Computed values

- monoclinic TiTaRh [C2/m, #12]: r2SCAN g(EF) 0.67 per eV per atom
- CuFeRhO4 [P4122]: r2SCAN+U mean Cu Bader volume 11.1 Å^3, mean Fe Bader volume 7.5 Å^3, mean Rh Bader volume 11.4 Å^3, mean O Bader volume 11.2 Å^3
- CaCr2Se4 [P2/m]: r2SCAN and HSE06 strongest IR peak position 236 1/cm, IIR of the strongest band 628 km/mol, sum of infrared (IR) band intensities 1996 km/mol, maximum polar-mode LO frequency ωLO 297 1/cm
- La4LuON4 [C2/m], (20-1) surface: r2SCAN+rVV10 surface energy 1.19 J m⁻²
- tetragonal BaTa2Nb2O6 [P4/mmm, #123]: r2SCAN formation energy from the elements -2.68 eV atom⁻¹
- hexagonal Ti2Mn3Al (21-30) [P6_3/mmc, #194], NM calculation: PBEsol E_vac − EF 4.02 eV
- orthorhombic La2MgIn3 [Fmmm, #69]: r2SCAN ρλ product along the least favorable axis 34.7 ×10⁻¹⁶ Ω m²
- Li(100) (Im-3m)/CoSi(100) (P2_13) interface: r2SCAN+rVV10 work of separation 2.13 J m⁻², closest atomic contact across the interface 2.37 Å, contact potential difference Φ(Li) − Φ(CoSi) -1.55 eV
- tetragonal BaCe2MnS5 [I4/mcm, #140]: r2SCAN volume per atom 24.1 A^3/atom [expt.: volume = 24.13 Å³/atom (diffraction)]
- hexagonal Y2NiAs2 [P6_3/mmc, #194]: r2SCAN volume per atom 20.6 A^3/atom
- Co2Si on BeTe(001): r2SCAN with HSE06 band edges (remark: this method failed a lab check: a barrier's change between two contacts on one III–V crystal; this method failed a lab check: a barrier's change between two nitrides or other such compounds on Si or Ge) Schottky barrier height for electrons 2.16 eV, Schottky barrier height for holes 0.25 eV
- rhombohedral CsSbTe2 [R3m, #160]: evGW@r2SCAN calculated E_gap 1.43 eV
- monoclinic C2H6Zn [P2_1/c, #14], at 1 GPa: rVV10 volume per atom 8.9 A^3/atom
- monoclinic Sr4Cu3Pd [Pm, #6]: PBEsol ρ 4.442 g/cm3, mean nearest-neighbor separation 2.785 Å, lattice constant a 7.450 Å, lattice parameter b 4.293 Å, c 7.964 Å, conventional unit-cell parameter β 108.1 °
- hexagonal Zr6SiBi2 [P-62m, #189]: r2SCAN absorption cross section per unit volume of a small sphere in water from 400 to 700 nm 15 μm²/μm³, absorption cross section per unit volume of a small sphere in water from 700 to 1350 nm 3.6 μm²/μm³
- monoclinic KCuSnTe3 [P2_1/m, #11]: r2SCAN+rVV10 magnitude of the Cu quadrupole coupling constant 11.7 MHz, max. NQR freq. (Cu) 5.84 MHz, EFG Vzz (Sn) -4.64 ×10²¹ V/m², electric field gradient asymmetry η at the tin nucleus 0.07
- hexagonal Zr4NiC3 [P6_3/mmc, #194]: r2SCAN Zr 4d partial density of states at the Fermi level per eV per Zr atom 0.29, Ni 3d partial density of states at the Fermi level per eV per Ni atom 0.27, C 2p partial density of states at the Fermi level per eV per C atom 0.044
- Cu4TiS4 [I-42m]: r2SCAN formation energy from the elements -0.73 eV atom⁻¹
- MoO3-II [P21/m], +3% shear strain between [100] and [010]: LDA mh* (harmonic average over directions) 1.707 mₑ
- triclinic NbTe2Br2 [P-1, #2], at the lattice parameters of NbSe2Br2: SevenNet-l3i5+D3(BJ) (machine-learned potential) lowest zone-center optical phonon frequency (negative if imaginary) 56.57 1/cm
- rhombohedral Sc8C3O [R-3m, #166]: r2SCAN absorption cross section per unit volume of a small sphere in water from 400 to 700 nm 21 μm²/μm³, absorption cross section per unit volume of a small sphere in water from 700 to 1350 nm 8.0 μm²/μm³
- Sr2LaNbN4 [Pmn21]: r2SCAN volume per atom 19.5 A^3/atom
- hexagonal BaZnSi [P-6m2, #187]: r2SCAN magnitude of the Zn quadrupole coupling constant 35.1 MHz, max. NQR freq. (Zn) 10.5 MHz, EFG Vzz (Si) -0.53 ×10²¹ V/m², electric field gradient asymmetry η at the silicon nucleus 0.00
- amorphous Fe0.65B0.35: r2SCAN (remark: a learned potential made the glass) mass density 7.034 g/cm3, average coordination number 11.787, mean bond length 2.376 Å, ΔE_form -0.044 eV atom⁻¹